Calculations on La2C2O (C2/c) with DFT-r2SCAN yield a shear modulus of 27.5 GPa, a modulus of elasticity of 73.3 GPa, a Poisson's ratio ν of 0.34, a theoretical density of 5.53 g/cm^3, a bulk modulus −V(∂P/∂V) of 61.5 GPa and a universal elastic anisotropy (A_U) of 2.0.
Calculations on lithia (Li2O) (P42/mnm) (-1.2% biaxial strain in the (110) plane) with DFT-PBEsol yield a lowest q = 0 optical phonon frequency ν_opt (minus sign if imaginary) of 142.0 cm⁻¹, a mean electronic dielectric constant ε_∞ of 3.067 and a polarization-averaged long-wavelength refractive index of 1.751. Measurements on unstrained Li2O (Fm-3m) find an electronic permittivity of 2.68 (infrared reflectivity). Measurements on unstrained Li2O (cubic, Fm-3m) find a refractive index of 1.644 (at 589 nm, 298 K).
Calculations on MnHfSe4 (P2/m) with r2SCAN+rVV10 yield a shear modulus of 21.3 GPa, a modulus of elasticity of 52.9 GPa, a Poisson's ratio ν of 0.24, a theoretical density of 6.54 g/cm^3, a bulk modulus −V(∂P/∂V) of 28.6 GPa and a universal elastic anisotropy (A_U) of 3.8.
With DFT-r2SCAN, we obtain for Cu3Zr4As8 (P-4m2) a density of states at the Fermi energy of 0.32 per eV per atom.
Calculations on ErLaS3 (P21/m) with DFT-r2SCAN yield a stiffness matrix element C11 of 125 GPa, a stiffness matrix element C12 of 51.4 GPa, a stiffness matrix element C13 of 53.8 GPa, a stiffness matrix element C22 of 150 GPa, a stiffness matrix element C23 of 55.0 GPa and a stiffness matrix element C33 of 126 GPa.
Calculations on Ir2AsO6 (C2/m) with DFT-PBEsol yield a volume of 10.7 Å³ per atom.
With DFT-r2SCAN, we obtain for IrGeAs (P21/c) a product of resistivity and electron mean free path along the least favourable axis of 815 ×10⁻¹⁶ Ω m².
Calculations on Y2ScIrGa3Ge2 (Amm2) with DFT-r2SCAN yield a Bader volume averaged over Y sites of 15.4 Å^3, a Bader volume averaged over Sc sites of 11.9 Å^3, a Bader volume averaged over Ir sites of 24.8 Å^3, a Bader volume averaged over Ga sites of 16.7 Å^3 and a Bader volume averaged over Ge sites of 26.1 Å^3.
With DFT-r2SCAN, we obtain for ZnCoON (P4/nmm) a shear modulus of 44.4 GPa, a modulus of elasticity of 122 GPa, a Poisson's ratio ν of 0.37, a theoretical density of 5.41 g/cm^3, a bulk modulus −V(∂P/∂V) of 151 GPa and a universal elastic anisotropy (A_U) of 1.0.
Calculations on CH6N2 (P21/c) with r2SCAN+rVV10 yield an effective hole mass parallel to b of 1.4 m_0, a m_h at 2° to [001] of 2.8 m_0 and a hole effective mass at 2 degrees from the direction perpendicular to the bc plane of 22 m_0.
With DFT-HSE06, we obtain for RbTaAs2O8 (C2/m) a calculated electronic band gap of 4.78 eV.
Calculations on MnBaPF (P4/nmm) with DFT-r2SCAN yield a bulk modulus divided by modulus of rigidity of 1.63, a v_l of 4.63 km s⁻¹, a transverse elastic wave velocity v_t of 2.69 km s⁻¹, a v_m of 2.98 km s⁻¹, a Debye temperature T_D of 324 K and a κ_ph,min of 0.74 W/m-K.